GGA-PBEsol predicts that PbCl₂ (P2₁/m, #11) (ε_biax = +1% in the (100) plane) has a volume of 29.1 Å^3/atom. Measurements on unstrained PbCl2 (Pnma) find a volume of 25.91 Å³/atom (diffraction).

HSE06+SOC predicts that conduction-band electrons in α-Zn₂V₂O₇ has a maximum S²σ/τ at 300 K of 13 ×10¹⁰ W/(m K² s), a maximum S²σ/τ at 600 K of 19 ×10¹⁰ W/(m K² s) and a maximum S²σ/τ at 900 K of 20 ×10¹⁰ W/(m K² s).

r2SCAN meta-GGA gives CaLa₂YRh (P4/mmm, #123) (remark: metallic, and in good metals electrons carry most of the heat) a Pugh ratio (K/G) of 2.71, a speed of longitudinal sound waves of 3.67 km/s, a shear wave velocity of 1.83 km/s, an average acoustic velocity of 2.05 km/s, a θD of 185 K and a minimum lattice thermal conductivity of 0.38 W m-1 K-1.

r²SCAN+U gives CsZnVP₆O₁₈ (P1, #1) a main component Vzz of the EFG tensor at Cs of 10.2 ×10²¹ V/m², an EFG asymmetry parameter η at the Cs site of 0.79, a modulus of the cesium nuclear quadrupole coupling e²Qq/h of 0.846 MHz, a Cs NQR frequency ν_NQR (highest line) of 0.169 MHz, a main component Vzz of the EFG tensor at Zn of -1.30 ×10²¹ V/m² and an EFG asymmetry parameter η at the Zn site of 0.54.

r2SCAN meta-GGA gives Ba₂Zn₃Sb₂O₂ (I4/mmm, #139) a bare plasma frequency ωpl of 0.50 eV, an rms electron group velocity at EF of 2.95 ×10⁵ m/s, a ρ·λ of 650 ×10⁻¹⁶ Ω m², a minimum plasma energy ħω_p of 0.17 eV, a maximum plasma frequency of 0.61 eV and a ρ0λ along the best axis of 463 ×10⁻¹⁶ Ω m².

HSE06+D3 gives Na₂PdSe₂ (Cmc2₁, #36) a magnetic moment per atom of 0.00 Bohr magnetons per atom.

PET-OMAD-S (machine-learned potential) gives Ir₂Hg₅ (C2/m, #12) a G_Hill of 18.57 GPa, an isotropic Young's modulus in the Voigt–Reuss–Hill (VRH) scheme of 52.37 GPa, a νH of 0.410, a polycrystalline longitudinal elastic wave velocity vl of 2.838 km/s, a transverse wave speed cT in a polycrystalline solid of 1.109 km/s and a Debye characteristic temperature from elastic data of 134.0 K.

isotropic Eliashberg theory in r²SCAN predicts that Sc₆SiS₅ (C2/m, #12) has a Tc (iso. Eliashberg, r2SCAN, incl. any SOC correction) of 0.3 K.

r²SCAN+rVV10 predicts that hexagonal YGa₂ (11-20) grown on trigonal SrZn₂P₂ (0001) (remark: this method failed a lab check: work of separation) has an ideal work of separation of 1.58 J m-2.

r2SCAN meta-GGA predicts that Ta₂VMo (P4/mmm, #123) has an E_form of -0.11 eV/atom.

r²SCAN+rVV10 predicts that CrS (P6₃/mmc, #194) (remark: not the ground state) has an E_form of -0.89 eV/atom. When CrS (phase not stated) is measured, the formation enthalpy is -155.7 kJ/mol (298 K).

r²SCAN+U+rVV10 predicts that NaSn₂VCl₈ (P2/m, #10) has a calculated smallest direct gap of 1.08 eV and a calculated band gap with SOC of 1.07 eV.

r²SCAN+rVV10 gives tetragonal HfSiS (001) grown on rhombohedral Sb₂TeSe₂ (0001) (remark: this method failed a lab check: work of separation) an ideal work of separation of 0.34 J m-2.

r2SCAN meta-GGA gives the (101) surface of MgRh3Al2 (P4/mmm) (ending in RhAl over MgRh) a γ_surf of 2.41 J m-2.

r²SCAN+U shifted to the HSE06 gap predicts that 9R-BaMnO3 (R-3m) has a n∞ of 2.28, a high-frequency dielectric constant of 5.18, a refractive index at a wavelength of 589 nm of 2.39, a double refraction at long wavelengths of 0.147, a double refraction for 589 nm light of 0.176 and an Abbe number of 15.

HSE06 hybrid DFT gives a neutral Ag vacancy in Ag6InGa8 (R-3) (30-atom cell) a DOS within ~0.4 eV of EF of 0.260 states/eV per atom.

HSE06+SOC predicts that p-type transport in Mo₃Te₂S₄ (P3m1, #156) has a Seebeck coefficient at 300 K and a carrier concentration of 1e+18 cm⁻³ of 4 uV/K, a Seebeck coefficient at 300 K and a carrier concentration of 1e+19 cm⁻³ of 4 uV/K, a Seebeck coefficient at 300 K and a carrier concentration of 1e+20 cm⁻³ of 2 uV/K and a Seebeck coefficient at 300 K and a carrier concentration of 1e+21 cm⁻³ of 10 uV/K.

r2SCAN meta-GGA gives MgIn₁₂Sn₆ (R-3, #148) a D(EF) with spin-orbit interaction of 0.46 per eV per atom.

r²SCAN with HSE06 band edges gives Eu substituting for Sr in Sr₃GeO₅ (P4/ncc, #130) (at (0.06, 0.94, 0.25), Wyckoff 8f, defect E_form minimized over allowed chemical potentials) a defect formation energy ΔHD,q (q = +1, EF = EV) of -2.24 eV and a defect formation energy ΔHD,q (q = 0, EF = EV) of 0.42 eV.

r2SCAN meta-GGA gives the (111) surface of Hf₂ZnGe₂As₂ (P-4m2, #115) a γ_surf of 1.14 J m-2.

PBEsol, with HSE06's band energies predicts that In₃AlP₄ (I-42m, #121) (carriers: holes) has an acoustic-phonon contribution to the hole resistivity, to the nearest 5% of 15 % and a m*_DOS,h (HSE06 bands) of 0.73 m_e.

r²SCAN+rVV10 gives VSe2 (P21/m) an electronic density of states at the Fermi level N(EF) of 0.28 per eV per atom.

r²SCAN shifted to the HSE06 gap predicts that Sm₃AuO₆ (P-1, #2) (remark: 4f levels left out) has a threshold energy for direct absorption of 1 per micrometer of 3.70 eV, a calculated onset energy in excess of the band gap Eg of 0.21 eV, a threshold energy for direct absorption of 10 per micrometer of 4.22 eV, a direct absorption coefficient at 589 nm of 0.00 per μm and a theoretical maximum power conversion efficiency of a 0.5 μm thick solar cell from direct absorption of 0.7 %.

r2SCAN meta-GGA gives Sc3RuRh2Si3 (Amm2) an interband part of Im ε(ω) at a photon energy of 0.5 eV of 9.2, an interband part of Im ε(ω) at a photon energy of 0.75 eV of 19, an interband part of Im ε(ω) at a photon energy of 1 eV of 22, an interband part of Im ε(ω) at a photon energy of 1.25 eV of 24, an interband part of Im ε(ω) at a photon energy of 1.5 eV of 23 and an interband part of Im ε(ω) at a photon energy of 2 eV of 13.